DFT results

r2SCAN meta-GGA predicts that B2 ruthenium monoaluminide (RuAl) (Pm-3m, no. 221) has a heat capacity C_p at room temperature of 46.0 J/(mol K), a specific heat capacity at room temperature of 0.359 J g⁻¹ K⁻¹ and an electronic contribution to the heat capacity of 1.0 J/(mol K).
r2SCAN meta-GGA predicts that Ba3NiC3N3 (P6_3/m, no. 176) has an energy above the convex hull of 0.0 meV atom⁻¹, an atomisation energy per atom of 5.46 eV atom⁻¹, an electronic DOS g(E_F) of 0.20 per eV per atom, a γ_band of 4.7 mJ/(mol K²) and a mass density of 4.29 g cm⁻³.
In the lab, YCoGe (Pnma) shows a Sommerfeld coefficient of 6.6 mJ/(mol K²) (below 10 K, from the specific heat, on a single crystal). PBEsol+DMFT at 600 K with a fixed double counting gives YCoGe (P-62m) a magnetic-ion contribution to the states at the poorer edge of the DMFT gap (0 if there is no gap or a wide band sets it) of 0.00 % and an electronic heat capacity coefficient by DMFT of 9.6 mJ/(mol K²).
r2SCAN meta-GGA predicts that Cu2Ni15Ca2 (R-3m, no. 166) has an energy above the convex hull of 19 meV atom⁻¹, an atomisation energy per atom of 4.34 eV atom⁻¹, an electronic DOS g(E_F) of 0.97 per eV per atom, a γ_band of 43.5 mJ/(mol K²) and a mass density of 7.65 g cm⁻³.
r2SCAN meta-GGA predicts that AlTi3Zr2 (P-62c, no. 190) has an energy above the convex hull of 27 meV atom⁻¹, an atomisation energy per atom of 5.01 eV atom⁻¹, an electronic DOS g(E_F) of 1.02 per eV per atom, a γ_band of 14.34 mJ/(mol K²) and a mass density of 5.13 g cm⁻³.
r2SCAN+rVV10 predicts that InIr4Te8 (F-43m) has an energy above the convex hull of 80 meV atom⁻¹, an atomisation energy per atom of 4.35 eV atom⁻¹, an electronic DOS g(E_F) of 0.83 per eV per atom, a γ_band of 25.3 mJ/(mol K²), a mass density of 8.72 g cm⁻³ and a SOC-corrected formation energy of -0.270 eV atom⁻¹.
r2SCAN meta-GGA predicts that Sn3FeY3 (C2/m, no. 12) has an energy above the convex hull of 83 meV atom⁻¹, an atomisation energy per atom of 4.48 eV atom⁻¹, an electronic DOS g(E_F) of 0.45 per eV per atom, a γ_band of 7.35 mJ/(mol K²), a mass density of 6.39 g cm⁻³ and a SOC-corrected formation energy of -0.650 eV atom⁻¹.
r2SCAN+rVV10 gives InBiSe3 (R3m, no. 160) a Cv (T = 50 K) of 60.5 J/(mol K), a Cv (T = 100 K) of 98.5 J/(mol K), a Cv (T = 200 K) of 117.0 J/(mol K), a Cv (T = 298 K) of 121.0 J/(mol K), a Cv (T = 600 K) of 124.0 J/(mol K) and a Cv (T = 1000 K) of 124.5 J/(mol K).
PBEsol+DMFT gives Ru3NbTaHf (P4mm, no. 99) an electronic specific heat coefficient of 14.700 mJ/(mol K²).
r2SCAN meta-GGA predicts that SnNiHf10Sb4 (I422, no. 97) has an energy above the convex hull of 24 meV atom⁻¹, an atomisation energy per atom of 5.63 eV atom⁻¹, an electronic DOS g(E_F) of 0.61 per eV per atom, a γ_band of 22.9 mJ/(mol K²), a mass density of 12.23 g cm⁻³ and a SOC-corrected formation energy of -0.526 eV atom⁻¹.
r2SCAN meta-GGA predicts that lithium tetrachlorogallate (LiGaCl4) (P2_1/c, no. 14) has an entropy of lattice vibrations at 50 K of 34.8 J/(mol K), an entropy of lattice vibrations at 100 K of 85.2 J/(mol K), an entropy of lattice vibrations at 200 K of 161.4 J/(mol K), an entropy of lattice vibrations at 298 K of 214.2 J/(mol K), an entropy of lattice vibrations at 600 K of 314.4 J/(mol K) and an entropy of lattice vibrations at 1000 K of 390.0 J/(mol K).
r2SCAN meta-GGA predicts that rhombohedral neodymium oxide fluoride (NdOF) has an entropy of lattice vibrations at 50 K of 4.2 J/(mol K), an entropy of lattice vibrations at 100 K of 17.7 J/(mol K), an entropy of lattice vibrations at 200 K of 46.8 J/(mol K), an entropy of lattice vibrations at 298 K of 70.2 J/(mol K), an entropy of lattice vibrations at 600 K of 118.2 J/(mol K) and an entropy of lattice vibrations at 1000 K of 155.4 J/(mol K).
r2SCAN meta-GGA predicts that RhLa2Si2 (C2/m, no. 12) has an energy above the convex hull of 39 meV atom⁻¹, an atomisation energy per atom of 5.45 eV atom⁻¹, an electronic DOS g(E_F) of 0.79 per eV per atom, a γ_band of 9.30 mJ/(mol K²) and a mass density of 6.21 g cm⁻³.
PBEsol+DMFT gives the (0001) facet of MnBa3N3 (P6_3/m, no. 176) (5.4 Å slab) an electronic specific heat coefficient of 29.848 mJ/(mol K²).
PBEsol+DMFT gives Ni7Cu (Fm-3m) (on the lattice of Ni7Ag) an electronic specific heat coefficient of 168.24 mJ/(mol K²).
r2SCAN meta-GGA predicts that AuMnS2 (R-3m, no. 166) has an energy above the convex hull of 12 meV atom⁻¹, an atomisation energy per atom of 3.75 eV atom⁻¹, an electronic DOS g(E_F) of 0.34 per eV per atom, a γ_band of 3.24 mJ/(mol K²), a mass density of 6.53 g cm⁻³ and a SOC-corrected formation energy of -0.603 eV atom⁻¹.
PBEsol+DMFT gives YZr2Co2 (I4/mmm) an electronic specific heat coefficient of 9.155 mJ/(mol K²).
r2SCAN+U predicts that Sr3Fe2O5Cl2 (I4/mmm) has a Cv (T = 50 K) of 58 J/(mol K), a Cv (T = 100 K) of 139 J/(mol K), a Cv (T = 200 K) of 222 J/(mol K), a Cv (T = 298 K) of 257 J/(mol K), a Cv (T = 600 K) of 287 J/(mol K) and a Cv (T = 1000 K) of 294 J/(mol K).
r2SCAN meta-GGA gives Ta2Ca4O9 (P-3c1, no. 165) a Cv (T = 50 K) of 39 J/(mol K), a Cv (T = 100 K) of 117 J/(mol K), a Cv (T = 200 K) of 232 J/(mol K), a Cv (T = 298 K) of 291 J/(mol K), a Cv (T = 600 K) of 350 J/(mol K) and a Cv (T = 1000 K) of 364 J/(mol K).
r2SCAN meta-GGA gives Hf5Ru6Zn (Immm) an energy above the convex hull of 5 meV atom⁻¹, an atomisation energy per atom of 6.66 eV atom⁻¹, an electronic DOS g(E_F) of 0.39 per eV per atom, a γ_band of 11.2 mJ/(mol K²), a mass density of 13.32 g cm⁻³ and a SOC-corrected formation energy of -0.742 eV atom⁻¹.
r2SCAN meta-GGA predicts that SnCdCu2Se3S (Cm, no. 8) has a Cv (T = 50 K) of 77.6 J/(mol K), a Cv (T = 100 K) of 138.4 J/(mol K), a Cv (T = 200 K) of 179.2 J/(mol K), a Cv (T = 298 K) of 189.6 J/(mol K), a Cv (T = 600 K) of 196.8 J/(mol K) and a Cv (T = 1000 K) of 198.4 J/(mol K).
r2SCAN+rVV10, harmonic, at constant volume gives Ba2SrSeO6 (Fm-3m) a lattice specific heat at 298 K in the harmonic approximation (r2SCAN) of 198 J/(mol K).
r2SCAN+rVV10 gives PtAgBi2 (P-3m1) an energy above the convex hull of 67 meV atom⁻¹, an atomisation energy per atom of 3.74 eV atom⁻¹, an electronic DOS g(E_F) of 0.34 per eV per atom, a γ_band of 3.20 mJ/(mol K²), a mass density of 12.41 g cm⁻³ and a SOC-corrected formation energy of -0.070 eV atom⁻¹.
PBEsol+DMFT gives Hf2MoIn (Cmmm) an electronic specific heat coefficient of 5.588 mJ/(mol K²).